Computed values

Fe4LuGe2 (space group P4_2/mnm, No. 136) | DFT (r2SCAN) | log moment slope with log volume 0.72 | hydrostatic bulk modulus 124 GPa; vs experiment: bulk modulus = 160 GPa (ZrFe4Si2-type, high-pressure powder x-ray diffraction)
GaTlSSe (space group P6_3mc, No. 186) | HSE06+D3(BJ) | computed band gap 0.85 eV